DFT results

* Ge1 La1 Rh1 Y1 (Amm2, no. 38): DFT (r2SCAN) (remark: metallic, and in good metals electrons carry most of the heat) Wiedemann–Franz estimate of the electron thermal conductivity in PBEsol at 300 K 6.0 W/(m·K), bulk/shear modulus ratio 2.21, longitudinal sound velocity 4.23 km s⁻¹, S-wave velocity V$_{S}$ 2.25 km s⁻¹, average sound speed v$_{avg}$ 2.51 km s⁻¹, Debye characteristic temperature 259 K, minimum lattice thermal conductivity κ$_{min}$ 0.58 W/(m·K)
* Bi2 K3 Pu1 Se6 (C2/m, no. 12): r2SCAN+rVV10 ΔE$_{hull}$ 0.0 meV per atom, cohesive energy of the solid 3.55 eV atom⁻¹, D$_{calc}$ 5.78 g/cc, formation energy per atom including spin-orbit coupling -1.172 eV atom⁻¹
* As2 Ca2 Cs1 Rb1 (P4mm, no. 99): r2SCAN+rVV10 average Bader charge of Cs 0.66 e, average Bader charge of Rb 0.74 e, average Bader charge of Ca 1.37 e, average Bader charge of As -2.07 e
* Ni1 Ta1 Te5 (Cmcm, no. 63): r2SCAN+rVV10 Ni-projected mean phonon frequency 200 1/cm, Ta-projected mean phonon frequency 137 1/cm, Te-projected mean phonon frequency 112 1/cm
* BaZnCl4 (Pbcn): r2SCAN+rVV10 ΔE$_{hull}$ 0.0 meV per atom, cohesive energy of the solid 3.76 eV atom⁻¹, D$_{calc}$ 3.42 g/cc
* Ag2HgGeTe4 (I-4), +1.5% biaxial strain in the (001) plane: DFT-PBEsol lowest optical-branch frequency at the BZ center (negative for an imaginary mode) 22.75 1/cm
* Re deposited on Al$_{2}$O$_{3}$: DFT (r2SCAN) (remark: a learned potential made the glass) separated-electrode WF 4.48 eV, unrelaxed W$_{sep}$ 2.31 J/m^2
* largely disordered Hf$_{3}$Pt deposited on HfO$_{2}$, with 7 O/nm² at the interface: r2SCAN with HSE06 band edges (remark: a learned potential made the glass; doubtful) barrier height Φ$_{Bp}$ 4.593 eV
* Ca2 Mn1 N3 (P$\bar{1}$, no. 2): r2SCAN shifted to the HSE06 gap refractive index n (λ → ∞) 2.72, optical dielectric constant 7.41, refractive index at a wavelength of 589 nm 3.18, zero-frequency electronic birefringence Δn(0) 0.534, birefringence Δn at 589 nm 0.797, direct absorption edge (α = 1 μm⁻¹) 1.69 eV
* MgPtAu (Cm): DFT (r2SCAN) 400–700 nm absorption cross section per volume of a sphere in water in the small-particle limit 19 μm²/μm³, 700–1350 nm absorption cross section per volume of a sphere in water in the small-particle limit 5.0 μm²/μm³
* WSnO4 (Pnna): MS2 (remark: doubtful) direction-averaged hole mass m$_{h}$ (harmonic mean) 2.190 m₀
* Li1 Mg3 Rh2 (P$\bar{3}$m1, no. 164): DFT (r2SCAN) volume 15.5 Å³ per atom
* Au2In3Sn (P-4m2): hybrid DFT (HSE06) theoretical energy gap 0.00 eV
* W3MoSe8 (P-6m2): MN12-SX theoretical energy gap 1.34 eV
* P2/c YTaO4(001) on Fm-3m AgCl(110): r2SCAN+rVV10 ideal work of separation (W$_{sep}$) 0.91 J/m^2, shortest interatomic distance across the interface 2.24 Å
* Cl6 Ir1 Li1 Rb2 (P$\bar{3}$m1, no. 164): r2SCAN+rVV10 atomisation energy per atom including spin-orbit effects 3.50 eV atom⁻¹
* Sn5 Te6(110) surface (C2/m, no. 12), slab: large: the study of adsorption in HSE06 (starting from r2SCAN's structures) E$_{ads}$(H) from HSE06 0.33 eV
* wurtzite CdS (P63mc), -1% biaxial strain in the (10-10) plane: MACE-MPA-0 (machine-learned potential) volume 26.1 Å³ per atom [lab value: unstrained CdS (P63mc): volume 25.12 Å³/atom (diffraction)]
* Al1 F40 Mg8 Sb7(010) surface (P1, no. 1): DFT (r2SCAN) γ$_{surf}$ 0.33 J/m^2
* lutetium tantalate (P2$_{1}$/c, no. 14): DFT (r2SCAN) atomisation energy per atom including spin-orbit effects 7.34 eV atom⁻¹
* Co1 Mn5 (Cmmm, no. 65): DFT (r2SCAN) (remark: without LO-TO splitting) highest optical phonon frequency at Γ 251 1/cm
* Au1 Ir1 N1 Sr2 (P4/mmm, no. 123): DFT (r2SCAN) average Bader charge of Sr 1.41 e, average Bader charge of Ir -0.33 e, average Bader charge of Au -1.16 e, average Bader charge of N -1.34 e
* Pb2YPaS6 (R3): r2SCAN+rVV10 theoretical smallest same-k valence-to-conduction gap with SOC 1.68 eV
* strontianite (strontium carbonate) (Pnma, no. 62), v$_\text{O}$ center, site 8d at 0.09 0.03 0.82: r2SCAN with HSE06 band edges (2+/1+) level relative to the valence band maximum 1.49 eV, (2+/1+) level's depth below the conduction band minimum 4.95 eV, (1+/0) level relative to the valence band maximum 2.48 eV, (1+/0) level's depth below the conduction band minimum 3.97 eV, (0/1-) level relative to the valence band maximum 5.61 eV, (0/1-) level's depth below the conduction band minimum 0.83 eV
* Hg6 S3 Se2 Te1 (P$\bar{4}$m2, no. 115): Stillinger-Weber (force field) stiffness matrix element C44 24.40 GPa, ν (Hill average) 0.347, aggregate compressional wave velocity V$_{P}$ 3.197 km s⁻¹, v$_{t}$ (polycrystal) 1.547 km s⁻¹, Debye temperature (elastic) 171.8 K
* P1 Rh1 S4 (P$\bar{1}$, no. 2): r2SCAN with spin–orbit coupling (remark: The undoped crystal's own electrons and holes change the coefficient by 10 μV/K or more up to 10¹⁸ per cm³ at 900 K, and the second set's often at heavier doping and lower temperature too. Those values hang on the gap, and on giving electrons and holes the same relaxation time. r2SCAN usually makes a gap too narrow. HSE06 gives these bands a gap of 2.11 eV) intrinsic thermopower at 900 K 7 μV/K
* C$_{6}$H$_{6}$CdINO$_{3}$ (P$\bar{1}$, no. 2): r2SCAN+rVV10 m$_{e}$* at 5° from b 4.0 m₀, electron effective mass at 13° from the normal to the bc plane 5.8 m₀
* C2H6N10O2 (P-1), at 2 GPa: rVV10 volume 8.2 Å³ per atom [lab value: C2H6N10O2 (P-1) at ambient pressure: volume 8.77 Å³/atom (298 K, diffraction)]
* Al4NAs3 (Amm2), +3% biaxial strain in the (010) plane: DFT (r2SCAN) lowest optical-branch frequency at the BZ center (negative for an imaginary mode) -164.6 1/cm
* As1 Br1 Hg1 (P2$_{1}$/m, no. 11): r2SCAN+rVV10 m$_{e}$* (13° from c*) 0.26 m₀, m$_{e}$* along b 0.27 m₀, electron effective mass at 13° from the a axis 0.52 m₀
* Lu2O2Te (P-3m1): DFT (r2SCAN) enthalpy of formation -3.09 eV atom⁻¹
* BaVOF4 (Pca21): r2SCAN+U V local moment 0.77 μ_B, O local moment -0.09 μ_B